Task: estimate the r2SCAN meta-GGA result for hexagonal SmMg₂Cu₉ (P6₃/mmc, no. 194).
Answer: mean atomic volume 14.4 Å^3/atom

Q: What does r2SCAN+D3(BJ) give for rhombohedral LaZnGeI (R3̄m, no. 166) ((0001)-plane biaxial strain: +1.2%)?
A: The mean atomic volume is 29.5 Å^3/atom.

Task: estimate the SevenNet-l3i5 (machine-learned potential) result for rhombohedral Be₃MgS₂Se₂ (R3m, no. 160).
Answer: mean atomic volume 18.0 Å^3/atom

Task: estimate the DFT (PBEsol) result for monoclinic CdI₂Cl (C2, no. 5).
Answer: mean atomic volume 39.9 Å^3/atom

Task: estimate the r2SCAN meta-GGA result for Mg3NbPd4 (P4/mmm).
Answer: mean atomic volume 15.7 Å^3/atom

Task: estimate the SCAN result for cubic KNa₂As (Fm3̄m, no. 225).
Answer: mean atomic volume 24.5 Å^3/atom

Q: What does optB86b-vdW give for AlB2-type LuB2 (P6/mmm)?
A: The mean atomic volume is 11.1 Å^3/atom.
Experiment gives LuB2 (P6/mmm) a volume of 11.26 Å³/atom (diffraction).

Task: estimate the HSE06+D3 result for wurtzite AlSb (P63mc).
Answer: mean atomic volume 28.2 Å^3/atom
When AlSb (F-43m) is measured, the volume is 28.86 Å³/atom (diffraction).

Task: estimate the r2SCAN meta-GGA result for orthorhombic ScHfB₄ (Immm, no. 71).
Answer: mean atomic volume 9.9 Å^3/atom

Task: estimate the r2SCAN meta-GGA result for tetragonal CeIrPt₂B (P4mm, no. 99).
Answer: mean atomic volume 15.9 Å^3/atom

Q: What does r2SCAN+rVV10 give for triclinic Na₂ZnSiSe₃S (P1, no. 1)?
A: The mean atomic volume is 23.6 Å^3/atom.

Q: What does r2SCAN+rVV10 give for tetragonal In₄Bi₃Te (P4mm, no. 99)?
A: The mean atomic volume is 30.9 Å^3/atom.

Q: What does HSE06 hybrid DFT give for cubic In₂Ge₂O₇ (Fd3̄m, no. 227) (uniaxially strained by -1.2% along [110])?
A: The mean atomic volume is 10.4 Å^3/atom.
Experimentally, unstrained In2Ge2O7 (C2/m) has a volume of 12.73 Å³/atom (300 K, diffraction).

Task: estimate the r2SCAN meta-GGA result for CaIn8 (I4/mmm).
Answer: mean atomic volume 26.4 Å^3/atom

Task: estimate the r2SCAN meta-GGA result for Rb2Cr3Te6 (C2/m).
Answer: mean atomic volume 32.6 Å^3/atom

Task: estimate the r2SCAN meta-GGA result for orthorhombic ZrGeO₄ (Cmmm, no. 65).
Answer: mean atomic volume 11.1 Å^3/atom
When ZrGeO4 (I41/a) is measured, the volume is 10.41 Å³/atom (diffraction).